Calculated properties

| Compound | Symmetry | Case | expt. | Method | Remark | Result |
|---|---|---|---|---|---|---|
| intermetallic MoIr2 | Pnma | - | - | r²SCAN | - | states at the Fermi level 0.39 per eV per atom |
| S7 Se1 Sn2 Ta2 | P3m1 | - | - | rVV10 | - | elastic constant C33 42.26 GPa; elastic constant C44 11.24 GPa; Poisson's ratio (Hill average) 0.256 |
| Sr4Zn2Ga | R-3m | - | - | r²SCAN | - | states at the Fermi level 0.74 per eV per atom |
| BaZnSnS4 (barium zinc tin sulfide) | Fdd2 | V_{Sn} center, site 16b at 0.07 0.38 0.29 | - | r²SCAN+rVV10 with HSE06 band edges | further charges may be stable | zero phonon line (hole capture at charge -2) 1.99 eV; relaxation energy (hole capture at charge -2) 0.89 eV; mean phonon energy (hole capture at charge -2) 15 meV; lower bound on the Huang Rhys factor (hole capture at charge -2) 61.1; classical barrier to nonradiative capture (hole capture at charge -2) 0.34 eV; emission peak if radiative (hole capture at charge -2) 1.10 eV |
| Pnma GeSe(100) on P-62m CaP(10-10), fit 2 | - | - | - | r²SCAN+rVV10 with HSE06 band edges | - | valence offset (film less substrate) -0.725 eV; conduction offset (film less substrate) -0.420 eV |
| MgCO3·5H2O | P1 | - | - | r²SCAN+rVV10 | - | shear modulus 16 GPa; Young's modulus 41 GPa |
| SrBi2O6 (strontium bismuth oxide) | P-31m | Bi_{i} center, in equilibrium with the phases into which the crystal would decompose | - | r²SCAN with HSE06 band edges | further charges may be stable | formation energy with Fermi level at valence band top (charge +3) -3.63 eV; formation energy with Fermi level at valence band top (charge +2) -1.60 eV; formation energy with Fermi level at valence band top (charge +1) 0.52 eV; formation energy with Fermi level at valence band top (charge 0) 3.23 eV |
| C1 K1 N1 O1 | R3m | - | - | r²SCAN | - | theoretical band gap 4.87 eV |
| non-crystalline Ge–As–Se–S (27 at.% Ge, 27 at.% As, 20 at.% Se and 26 at.% S) | - | - | - | r²SCAN+rVV10 | a learned potential made the glass | density 4.00 g/cm³ |
| intermetallic Co7Rh | Fm-3m | double counting: fixed, bands: pbesol, kelvin: 600 | - | PBEsol+DMFT at 600 K with a fixed double counting, paramagnetic | - | paramagnet's gap by DMFT 0.0 eV; mass enhancement by DMFT 2.20; electronic heat capacity coefficient γ by DMFT, per formula unit 106.4 mJ/(mol K²); paramagnet's largest lasting local moment along one axis by DMFT 0.84 μB; largest instantaneous local moment along one axis by DMFT 1.65 μB |
| hexagonal close-packed Sn | - | - | Sn (I41/amd): volume 27.06 Å³/atom (298 K, diffraction) | MACE-MPA-0 (machine-learned potential) | - | volume 27.5 Å³ per atom |
| Hg7CdGa16O32 (mercury cadmium gallium oxide) | P-43m | - | - | r²SCAN+rVV10 | - | bulk modulus 182 GPa |